Y₈CuGa₂ (C2/m, monoclinic)
functional: DFT (r2SCAN)
logarithmic volume derivative of the magnetic moment: 4.52
modulus of hydrostatic compression: 50.3 GPa

KTaO3/La0.5Bi0.5ScO3 on PbSn0.5Ti0.5O3(001)
functional: a dielectric-dependent hybrid with spin–orbit coupling
remark: this method failed a lab check: barrier for electrons
conduction band offset (La₀.₅Bi₀.₅ScO₃ relative to KTaO₃): 0.996 eV

BaIn(BF4)F2 (P1)
functional: DFT (r2SCAN)
remark: signs depend on the cell's orientation
r33: -5.43 pm/V
r21: -1.92 pm/V
r31: 1.55 pm/V
r32: -1.51 pm/V
r22: 1.25 pm/V
r12: 1.04 pm/V

Ni₂AsSe₂ (P6₃/mmc, hexagonal)
functional: r2SCAN+rVV10
average partial charge on nickel by Bader partitioning: 0.30 e
average partial charge on arsenic by Bader partitioning: -0.01 e
average partial charge on selenium by Bader partitioning: -0.29 e

Cu₄MnCl₆F (F-43m, cubic)
functional: r2SCAN+U
unscreened Drude plasma frequency ħω_p: 0.66 eV
energy of the lowest plasmon mode: 0.89 eV
photon-energy span of the clear window above the plasmon: 2.60 eV
solar absorptance at zero transmittance: 87 %
daylight transmission at 10 nm thickness: 95 %
interband ε_2 averaged over 800–2500 nm: 1.0

F-43m GaAs(100) on P42/mnm MgF2(100)
functional: r2SCAN+rVV10
work of separation per unit area: 0.21 J m-2
shortest interfacial contact distance: 2.29 Å
interfacial dipole: 0.05 eV

Y₅Al₃C₄ (P4/mbm, tetragonal)
functional: DFT (r2SCAN)
free-carrier plasma frequency: 2.3 eV
rms Fermi velocity: 0.31 ×10⁶ m/s
spin-summed Fermi-level DOS: 0.36 per eV per atom
Eliashberg coupling constant λ: 0.44
λ_tr: 0.46
median phonon energy weighted by α_tr²F(ω)/ω: 26 meV

Mg₁₅Ag (P-6m2, hexagonal)
functional: DFT (r2SCAN)
imaginary dielectric function ε_2 (interband only) at 3 eV: 2.5
imaginary dielectric function ε_2 (interband only) at 5 eV: 0.49

beta-Se₂Br₂
functional: r2SCAN+rVV10
volume per atom: 32 Å3/atom
experimental value: volume 32.36 Å³/atom (diffraction)

SiSeS (010) (Ima2, orthorhombic), outermost layer Se, subsurface S, from the bulk band edges
functional: r2SCAN+rVV10
CBM depth below vacuum: 3.5 eV

In₂NAs (P3m1, trigonal)
functional: DFT (r2SCAN)
density: 6.155 g cm⁻³
average nearest-neighbor distance ⟨d_NN⟩: 2.297 Å
a: 3.889 Å
lattice constant c: 6.563 Å
average nearest-neighbor distance at the 4-coordinate N site: 2.276 Å

HfNb₆Cl₁₈ (R-3, rhombohedral)
functional: r2SCAN+rVV10
valence-band hole effective mass within the ab plane: 14 m_e
hole eff. mass (c direction): 6.0 m_e

Li₄SrBi₂ (R-3m, rhombohedral)
functional: hybrid DFT (HSE06)
computed bandgap: 1.0 eV

BaAuSn (Imm2, orthorhombic)
functional: LDA (VWN)
density of states N(E) averaged over approximately E_F ± 0.2 eV: 0.379 states/eV per atom

FeOs4Al3 (P4/mmm)
functional: DFT (r2SCAN)
shear elastic modulus: 140 GPa
Young's modulus: 356 GPa

monolayer h-BN contacted by Tl(0001)
functional: r2SCAN+rVV10 with HSE06 band edges
electron Schottky barrier: 2.138 eV
hole Schottky barrier: 3.483 eV